1. Ag3BO3 [R-3c], B vacancy: r2SCAN with HSE06 band edges E(2+/1+) - E$_{VBM}$ 0.35 eV, E$_{CBM}$ - E(2+/1+) 1.87 eV, E(1+/0) - E$_{VBM}$ 0.94 eV, E$_{CBM}$ - E(1+/0) 1.27 eV, E(0/1-) - E$_{VBM}$ 1.43 eV, E$_{CBM}$ - E(0/1-) 0.79 eV
2. titanium palladium carbide Ti$_3$PdC [Imma]: r²SCAN shortest Ti–C bond length 2.11 angstrom, shortest Ti–Pd bond length 2.49 angstrom
3. Na3Ce2PaS6 [C2/m]: r²SCAN Ce spin moment magnitude (with SOC) 1.10 μ_B, Pa spin moment magnitude (with SOC) 1.00 μ_B, net spin moment with SOC 3.86 μB per formula unit
4. Ca2Pt4InSn3 [P-4m2]: r²SCAN interband contribution to ε$_2$ at 0.5 eV 86, interband contribution to ε$_2$ at 0.75 eV 55, interband contribution to ε$_2$ at 1 eV 33, interband contribution to ε$_2$ at 1.25 eV 21, interband contribution to ε$_2$ at 1.5 eV 16, interband contribution to ε$_2$ at 2 eV 11
5. Y$_6$BS$_5$ [C2/m]: r²SCAN incompressibility 92 GPa
6. lutetium nickel carbide LuNiC$_2$ [Amm2]: r2SCAN+D3 unit-cell parameter a 3.437 angstrom, lattice parameter b 4.445 angstrom, c-axis length 5.904 angstrom [observed: a = 3.45, b = 4.479, c = 5.986 Å (295 K, powder X-ray diffraction, on the paper's own axes)]
7. Mn$_2$CaAsN [Cmcm]: r²SCAN N 2p orbital occupancy per atom 4.6, barycentre of the filled part of the N 2p band referenced to the valence band edge E$_v$ -3.31 eV
8. potassium silver manganese chloride K$_3$Ag$_2$MnCl$_8$ [P$\bar{3}$m1]: r²SCAN T$_C$ 202 K, magnetic transition temperature from mean-field theory (MFT) 405 K, Θ$_{CW}$ 405 K, bandwidth of spin-wave excitations 79 meV
9. 78.8SiO$_2$–18.2Na$_2$O–3B$_2$O$_3$ glass (mol%): r2SCAN+rVV10 (remark: a learned potential made the glass; this method failed its lab check; its conductivities tend to be low) thermal conductivity at room temperature from Allen-Feldman theory 0.817 W/m·K, D$_{th}$ at room temperature 0.426 mm²/s
10. YAg2Zn2(AsO4)3 [I41/acd], temperature: 300: Boltzmann equation in r2SCAN average lattice thermal conductivity at room temperature (r2SCAN) 1.75 W/m·K, κ$_{lat}$ along the lowest-conductivity axis (T = 300 K, BTE, r²SCAN) 1.56 W/m·K, ratio of maximum to minimum directional lattice thermal conductivity at room temperature from the Boltzmann transport equation with the r2SCAN functional 1.36, average frequency-normalised phonon broadening at room temperature at the r2SCAN level 3.6 %, relative coherence contribution to the lattice thermal conductivity at room temperature (BTE, r2SCAN) 37.97 %
11. TiS on CdZnTe2(001): r2SCAN with HSE06 band edges (remark: this method failed its lab check) Schottky barrier height for electrons 0.65 eV, Schottky barrier height for holes 0.83 eV
12. Ca-Y-Pd compound Ca$_3$Y$_3$Pd$_4$ [Amm2]: r²SCAN unscreened free-electron (Drude) plasma energy 2.60 eV, minimum unscreened plasma energy over polarizations 2.35 eV, lowest plasmon energy 7.33 eV, localized surface plasmon resonance quality factor −ε$_1$/ε$_2$ at 633 nm 0.40, solar absorptance of an opaque sample 40 %, luminous transmittance of a 10 nm thick film 37 %